| formula | space group | method | remark | E_form [eV atom⁻¹] | lab value |
|---|---|---|---|---|---|
| rhombohedral Sc3SbTe2 | R-3m | r2SCAN | - | -1.29 | - |
| NaLaTi2Bi2O2 | P4/nmm | r2SCAN+rVV10 | - | -1.83 | - |
| YAu2 | I4/mmm | PBE+D3 | - | -0.88 | formation enthalpy = -253.8 kJ/mol, or -0.8768 eV/atom (high-temperature direct synthesis calorimetry) |
| monoclinic SnHg2TeSSe | P2_1 | PBEsol | - | -0.17 | - |
| orthorhombic Ca3GeS4 | Pmm2 | rev-vdW-DF2 | - | -1.85 | - |
| triclinic CrTi2V2O8 | P1 | r2SCAN+U | - | -2.80 | - |
| monoclinic NH4NaMnP2O7·3H2O | Cc | r2SCAN+U | - | -1.59 | - |
| triclinic Rb2Li2GeO4 | P-1 | r2SCAN+rVV10 | - | -2.03 | - |
| Gd2Mg2O5 | P-1 | r2SCAN | - | -3.21 | - |
| tetragonal ScZn11 | I4_1/amd | r2SCAN | - | -0.15 | - |
| monoclinic W2MoS5Te | Cm | LAK | doubtful: it includes the strain energy of another functional's geometry | -0.74 | - |
| orthorhombic Ba2SnBiSb | Pmmn | r2SCAN+rVV10 | - | -0.91 | - |
| Po | R-3m | r2SCAN+rVV10 | - | 0.00 | - |
| trigonal ZrMoN | P31m | LDA | doubtful: it includes the strain energy of another functional's geometry | -1.12 | - |
| triclinic BiZnO3 | P-1 | r2SCAN | - | -1.24 | - |
| In2Ga4Sb5P | Cm | LDA | doubtful: it includes the strain energy of another functional's geometry | -0.12 | - |
| FeNi2Zn | I4/mmm | r2SCAN | - | -0.17 | - |
| trigonal LaNiI | P-3m1 | r2SCAN+rVV10 | - | -0.96 | - |
| Sr8Bi5I | I-4 | r2SCAN | - | -1.24 | - |
| trigonal CuSBr | P-3m1 | r2SCAN+rVV10 | - | -0.31 | - |
| FeB-type YPt | Pnma | revTPSS | - | -1.16 | formation enthalpy = -208 kJ/mol (powder, direct synthesis calorimetry at 1473 K) |
| monoclinic Hf2V3Si4 | P2_1/c | r2SCAN | - | -0.80 | - |
| MnNiAl2 | I4/mmm | r2SCAN | - | -0.42 | - |
| rhombohedral Hf4RhIr2 | R-3m | r2SCAN | - | -0.88 | - |
| triclinic BaVSn2F8 | P-1 | vdW-DF2 | doubtful: it includes the strain energy of another functional's geometry | -3.06 | - |
| cubic Nb3Co6Si2 | Im-3m | r2SCAN | - | -0.36 | - |
| tetragonal Mn2CoNi | I-4m2 | PBEsol | doubtful | -0.05 | - |
| rhombohedral Ag3TeS3Br | R3m | r2SCAN+rVV10 | - | -0.17 | - |
| Li2Ce2As2O | I4/mmm | r2SCAN | - | -1.83 | - |
| BaSrBiSbO6 | F-43m | AM05 | - | -1.93 | - |
| Cs2OsCl6 | Fm-3m | r2SCAN+rVV10 | - | -1.56 | - |
| tetragonal Cd4AgAl3 | P4/mmm | HSE06 | - | 0.10 | - |